{"compound": "sodium zinc phosphide NaZnP", "space_group": "P4/nmm", "system": "temperature: 300, grain: 50", "method": "Boltzmann equation in PET-MAD, on a structure that the potential relaxed and DFT didn't", "mean lattice thermal conductivity κL at 300 K (BTE, machine learning potential) [W/m·K]": 3.31, "lattice contribution to the thermal conductivity at 300 K, maximum over all directions (Boltzmann transport, machine-learnt potential) [W/m·K]": 3.86, "smallest eigenvalue of κ_lat (ML potential, phonon BTE, T = 300 K) [W/m·K]": 2.19, "κL anisotropy (max/min) at 300 K from the phonon BTE with an ML potential": 1.76, "isotropic average of κl at 300 K in the absence of isotopic disorder (MLFF-based Boltzmann transport calculation) [W/m·K]": 3.34, "mean ratio of phonon linewidth to phonon frequency at 300 K from the Boltzmann equation with MLIP force constants [%]": 3.0}
{"compound": "sodium thallium selenide NaTlSe2", "space_group": "I-42d", "system": "temperature: 300", "method": "Boltzmann equation in PET-MAD, on a structure that the potential relaxed and DFT didn't", "mean lattice thermal conductivity κL at 300 K (BTE, machine learning potential) [W/m·K]": 0.60, "lattice contribution to the thermal conductivity at 300 K, maximum over all directions (Boltzmann transport, machine-learnt potential) [W/m·K]": 0.64, "smallest eigenvalue of κ_lat (ML potential, phonon BTE, T = 300 K) [W/m·K]": 0.52, "κL anisotropy (max/min) at 300 K from the phonon BTE with an ML potential": 1.22, "isotropic average of κl at 300 K in the absence of isotopic disorder (MLFF-based Boltzmann transport calculation) [W/m·K]": 0.60, "mean ratio of phonon linewidth to phonon frequency at 300 K from the Boltzmann equation with MLIP force constants [%]": 7.0}
{"compound": "OsPS", "space_group": "P2_1/c", "system": "temperature: 300", "method": "Boltzmann equation in PET-MAD, on a structure that the potential relaxed and DFT didn't", "mean lattice thermal conductivity κL at 300 K (BTE, machine learning potential) [W/m·K]": 29.24, "lattice contribution to the thermal conductivity at 300 K, maximum over all directions (Boltzmann transport, machine-learnt potential) [W/m·K]": 32.61, "smallest eigenvalue of κ_lat (ML potential, phonon BTE, T = 300 K) [W/m·K]": 24.67, "κL anisotropy (max/min) at 300 K from the phonon BTE with an ML potential": 1.32, "isotropic average of κl at 300 K in the absence of isotopic disorder (MLFF-based Boltzmann transport calculation) [W/m·K]": 29.77, "mean ratio of phonon linewidth to phonon frequency at 300 K from the Boltzmann equation with MLIP force constants [%]": 0.4}
{"compound": "K2SrBeI6", "space_group": "Cmc21", "system": "temperature: 300", "method": "Boltzmann equation in PET-MAD, on a structure that the potential relaxed and DFT didn't", "mean lattice thermal conductivity κL at 300 K (BTE, machine learning potential) [W/m·K]": 0.24, "lattice contribution to the thermal conductivity at 300 K, maximum over all directions (Boltzmann transport, machine-learnt potential) [W/m·K]": 0.26, "smallest eigenvalue of κ_lat (ML potential, phonon BTE, T = 300 K) [W/m·K]": 0.23, "κL anisotropy (max/min) at 300 K from the phonon BTE with an ML potential": 1.14, "isotropic average of κl at 300 K in the absence of isotopic disorder (MLFF-based Boltzmann transport calculation) [W/m·K]": 0.24, "mean ratio of phonon linewidth to phonon frequency at 300 K from the Boltzmann equation with MLIP force constants [%]": 6.4}
{"compound": "KYO2", "space_group": "R-3m", "system": "temperature: 300, grain: 20", "method": "Boltzmann equation in PET-MAD, on a structure that the potential relaxed and DFT didn't", "mean lattice thermal conductivity κL at 300 K (BTE, machine learning potential) [W/m·K]": 7.01, "lattice contribution to the thermal conductivity at 300 K, maximum over all directions (Boltzmann transport, machine-learnt potential) [W/m·K]": 9.02, "smallest eigenvalue of κ_lat (ML potential, phonon BTE, T = 300 K) [W/m·K]": 2.99, "κL anisotropy (max/min) at 300 K from the phonon BTE with an ML potential": 3.02, "isotropic average of κl at 300 K in the absence of isotopic disorder (MLFF-based Boltzmann transport calculation) [W/m·K]": 7.04, "mean ratio of phonon linewidth to phonon frequency at 300 K from the Boltzmann equation with MLIP force constants [%]": 2.2}
{"compound": "indium(III) selenide", "space_group": "P2_1/m", "system": "temperature: 300", "method": "Boltzmann equation in PET-MAD, on a structure that the potential relaxed and DFT didn't", "mean lattice thermal conductivity κL at 300 K (BTE, machine learning potential) [W/m·K]": 1.45, "lattice contribution to the thermal conductivity at 300 K, maximum over all directions (Boltzmann transport, machine-learnt potential) [W/m·K]": 2.49, "smallest eigenvalue of κ_lat (ML potential, phonon BTE, T = 300 K) [W/m·K]": 0.84, "κL anisotropy (max/min) at 300 K from the phonon BTE with an ML potential": 2.97, "isotropic average of κl at 300 K in the absence of isotopic disorder (MLFF-based Boltzmann transport calculation) [W/m·K]": 1.46, "mean ratio of phonon linewidth to phonon frequency at 300 K from the Boltzmann equation with MLIP force constants [%]": 3.4, "observed": "In2Se3 (α): thermal conductivity 1.05 W/(m K) (300 K)"}
{"compound": "copper cobalt aluminum oxide Cu2CoAlO4", "space_group": "P-3m1", "system": "temperature: 300, grain: 20", "method": "Boltzmann equation in PET-MAD, on a structure that the potential relaxed and DFT didn't", "mean lattice thermal conductivity κL at 300 K (BTE, machine learning potential) [W/m·K]": 72.26, "lattice contribution to the thermal conductivity at 300 K, maximum over all directions (Boltzmann transport, machine-learnt potential) [W/m·K]": 74.09, "smallest eigenvalue of κ_lat (ML potential, phonon BTE, T = 300 K) [W/m·K]": 68.61, "κL anisotropy (max/min) at 300 K from the phonon BTE with an ML potential": 1.08, "isotropic average of κl at 300 K in the absence of isotopic disorder (MLFF-based Boltzmann transport calculation) [W/m·K]": 73.99, "mean ratio of phonon linewidth to phonon frequency at 300 K from the Boltzmann equation with MLIP force constants [%]": 1.7}
{"compound": "α-magnesium antimonide", "system": "temperature: 300", "method": "Boltzmann equation in PET-MAD, on a structure that the potential relaxed and DFT didn't", "mean lattice thermal conductivity κL at 300 K (BTE, machine learning potential) [W/m·K]": 1.34, "lattice contribution to the thermal conductivity at 300 K, maximum over all directions (Boltzmann transport, machine-learnt potential) [W/m·K]": 1.48, "smallest eigenvalue of κ_lat (ML potential, phonon BTE, T = 300 K) [W/m·K]": 1.28, "κL anisotropy (max/min) at 300 K from the phonon BTE with an ML potential": 1.16, "isotropic average of κl at 300 K in the absence of isotopic disorder (MLFF-based Boltzmann transport calculation) [W/m·K]": 1.36, "mean ratio of phonon linewidth to phonon frequency at 300 K from the Boltzmann equation with MLIP force constants [%]": 6.4, "observed": "thermal conductivity 2.08 W/(m K) (295 K)"}
{"compound": "PdSeS", "space_group": "P212121", "system": "temperature: 300", "method": "Boltzmann equation in PET-MAD, on a structure that the potential relaxed and DFT didn't", "mean lattice thermal conductivity κL at 300 K (BTE, machine learning potential) [W/m·K]": 10.09, "isotropic average of κl at 300 K in the absence of isotopic disorder (MLFF-based Boltzmann transport calculation) [W/m·K]": 10.45, "mean ratio of phonon linewidth to phonon frequency at 300 K from the Boltzmann equation with MLIP force constants [%]": 0.9, "off-diagonal share of the lattice thermal conductivity at 300 K in an MLIP-based BTE calculation [%]": 1, "MLIP-BTE ratio of four-phonon to total scattering for heat-conducting modes at T = 300 K [%]": 12, "phonon mean free path at 50% cumulative lattice thermal conductivity at 300 K (BTE, machine-learning potential) [nm]": 52.5}
{"compound": "cesium potassium palladium arsenide CsKPdAs2", "space_group": "Cmcm", "system": "temperature: 300", "method": "Boltzmann equation in PET-OMAD, on a structure that the potential relaxed and DFT didn't", "mean lattice thermal conductivity κL at 300 K (BTE, machine learning potential) [W/m·K]": 0.60, "lattice contribution to the thermal conductivity at 300 K, maximum over all directions (Boltzmann transport, machine-learnt potential) [W/m·K]": 0.90, "smallest eigenvalue of κ_lat (ML potential, phonon BTE, T = 300 K) [W/m·K]": 0.43, "κL anisotropy (max/min) at 300 K from the phonon BTE with an ML potential": 2.12, "isotropic average of κl at 300 K in the absence of isotopic disorder (MLFF-based Boltzmann transport calculation) [W/m·K]": 0.60, "mean ratio of phonon linewidth to phonon frequency at 300 K from the Boltzmann equation with MLIP force constants [%]": 5.6}
{"compound": "sodium cuprate(III)", "space_group": "Cmcm", "system": "temperature: 300", "method": "Boltzmann equation in PET-MAD, on a structure that the potential relaxed and DFT didn't", "mean lattice thermal conductivity κL at 300 K (BTE, machine learning potential) [W/m·K]": 8.95, "lattice contribution to the thermal conductivity at 300 K, maximum over all directions (Boltzmann transport, machine-learnt potential) [W/m·K]": 18.42, "smallest eigenvalue of κ_lat (ML potential, phonon BTE, T = 300 K) [W/m·K]": 4.01, "κL anisotropy (max/min) at 300 K from the phonon BTE with an ML potential": 4.59, "isotropic average of κl at 300 K in the absence of isotopic disorder (MLFF-based Boltzmann transport calculation) [W/m·K]": 9.04, "mean ratio of phonon linewidth to phonon frequency at 300 K from the Boltzmann equation with MLIP force constants [%]": 2.4}
{"compound": "RbSrAs", "space_group": "Pnma", "system": "temperature: 300", "method": "Boltzmann equation in PET-MAD, on a structure that the potential relaxed and DFT didn't", "mean lattice thermal conductivity κL at 300 K (BTE, machine learning potential) [W/m·K]": 1.38, "lattice contribution to the thermal conductivity at 300 K, maximum over all directions (Boltzmann transport, machine-learnt potential) [W/m·K]": 1.74, "smallest eigenvalue of κ_lat (ML potential, phonon BTE, T = 300 K) [W/m·K]": 1.07, "κL anisotropy (max/min) at 300 K from the phonon BTE with an ML potential": 1.63, "isotropic average of κl at 300 K in the absence of isotopic disorder (MLFF-based Boltzmann transport calculation) [W/m·K]": 1.39, "mean ratio of phonon linewidth to phonon frequency at 300 K from the Boltzmann equation with MLIP force constants [%]": 2.0}
{"compound": "sodium rhenium nitride NaReN2", "space_group": "R3m", "system": "temperature: 300", "method": "Boltzmann equation in PET-MAD (on a structure that the potential relaxed and DFT didn't)", "mean lattice thermal conductivity κL at 300 K (BTE, machine learning potential) [W/m·K]": 61.60, "lattice contribution to the thermal conductivity at 300 K, maximum over all directions (Boltzmann transport, machine-learnt potential) [W/m·K]": 85.70, "smallest eigenvalue of κ_lat (ML potential, phonon BTE, T = 300 K) [W/m·K]": 13.2, "κL anisotropy (max/min) at 300 K from the phonon BTE with an ML potential": 6.48, "isotropic average of κl at 300 K in the absence of isotopic disorder (MLFF-based Boltzmann transport calculation) [W/m·K]": 62.80, "mean ratio of phonon linewidth to phonon frequency at 300 K from the Boltzmann equation with MLIP force constants [%]": 0.5}
{"compound": "zinc platinum oxide Zn2Pt3O8", "space_group": "P6_3mc", "system": "temperature: 300", "method": "Boltzmann equation in PET-MAD, on a structure that the potential relaxed and DFT didn't", "mean lattice thermal conductivity κL at 300 K (BTE, machine learning potential) [W/m·K]": 11.89, "lattice contribution to the thermal conductivity at 300 K, maximum over all directions (Boltzmann transport, machine-learnt potential) [W/m·K]": 15.46, "smallest eigenvalue of κ_lat (ML potential, phonon BTE, T = 300 K) [W/m·K]": 4.74, "κL anisotropy (max/min) at 300 K from the phonon BTE with an ML potential": 3.26, "isotropic average of κl at 300 K in the absence of isotopic disorder (MLFF-based Boltzmann transport calculation) [W/m·K]": 12.23, "mean ratio of phonon linewidth to phonon frequency at 300 K from the Boltzmann equation with MLIP force constants [%]": 1.2}
{"compound": "Cs2TaSbO2", "space_group": "Cmc21", "system": "temperature: 300", "method": "Boltzmann equation in PET-MAD, on a structure that the potential relaxed and DFT didn't", "mean lattice thermal conductivity κL at 300 K (BTE, machine learning potential) [W/m·K]": 0.55, "lattice contribution to the thermal conductivity at 300 K, maximum over all directions (Boltzmann transport, machine-learnt potential) [W/m·K]": 0.57, "smallest eigenvalue of κ_lat (ML potential, phonon BTE, T = 300 K) [W/m·K]": 0.50, "κL anisotropy (max/min) at 300 K from the phonon BTE with an ML potential": 1.14, "isotropic average of κl at 300 K in the absence of isotopic disorder (MLFF-based Boltzmann transport calculation) [W/m·K]": 0.55, "mean ratio of phonon linewidth to phonon frequency at 300 K from the Boltzmann equation with MLIP force constants [%]": 4.8}
{"compound": "La2GeI2", "space_group": "P-3m1", "system": "temperature: 300", "method": "Boltzmann equation in PET-MAD, on a structure that the potential relaxed and DFT didn't", "mean lattice thermal conductivity κL at 300 K (BTE, machine learning potential) [W/m·K]": 3.19, "lattice contribution to the thermal conductivity at 300 K, maximum over all directions (Boltzmann transport, machine-learnt potential) [W/m·K]": 4.64, "smallest eigenvalue of κ_lat (ML potential, phonon BTE, T = 300 K) [W/m·K]": 0.31, "κL anisotropy (max/min) at 300 K from the phonon BTE with an ML potential": 15.05, "isotropic average of κl at 300 K in the absence of isotopic disorder (MLFF-based Boltzmann transport calculation) [W/m·K]": 3.20, "mean ratio of phonon linewidth to phonon frequency at 300 K from the Boltzmann equation with MLIP force constants [%]": 1.3}